DFT results

crystal, symmetry, theory, remark, result, expt.
Bi2O3 (010)/GeSb2Te4 (0001), -, r2SCAN+rVV10 with HSE06 band edges, -, valence band step from GeSb2Te4 to Bi2O3 -1.29 eV, -
In0.5Al0.5P/Al0.9375Ga0.0625As on GaAs(001), -, HSE06 with spin–orbit coupling, -, conduction band step from In0.5Al0.5P to Al0.9375Ga0.0625As 0.025 eV; valence band step from Al0.9375Ga0.0625As to In0.5Al0.5P -0.257 eV; calculated E_g(In0.5Al0.5P) 2.199 eV; calculated E_g(Al0.9375Ga0.0625As) 1.968 eV, -
orthorhombic Cl2CuNa, Pnma, DFT-r2SCAN, -, E_form -1.30 eV/atom, -
tetragonal CuInTe2, I-42d, r2SCAN0, -, Debye temperature 209 K, "Debye temperature = 195 K (calorimetric, specific heat)"
orthorhombic AlBiS5Sr2, Cmc21, DFT-r2SCAN, signs depend on the cell's orientation, Pockels coefficient r51 -4.71 pm/V; Pockels coefficient r23 -3.34 pm/V; Pockels coefficient r33 -1.82 pm/V; Pockels coefficient r13 -1.58 pm/V; Pockels coefficient r42 -0.39 pm/V, -
Na2TlBr3, Immm, DFT-PBEsol, -, mean atomic volume 29.5 Å3/atom, -
orthorhombic perovskite CrLaO3, -, r2SCAN+rVV10, -, D_calc 6.83 g/cc; signed distance to the hull of all other phases (positive above) -144 meV/atom; cohesion energy 6.56 eV/atom, density = 6.65 g/cm³ (theoretical full density)
orthorhombic B3Eu2Na3O9, Amm2, r2SCAN shifted to the HSE06 gap, -, refractive index for 589 nm light polarised parallel to the a-axis 1.90; n_b(589 nm) 1.74; index of refraction for c-polarized light (589 nm) 1.77, -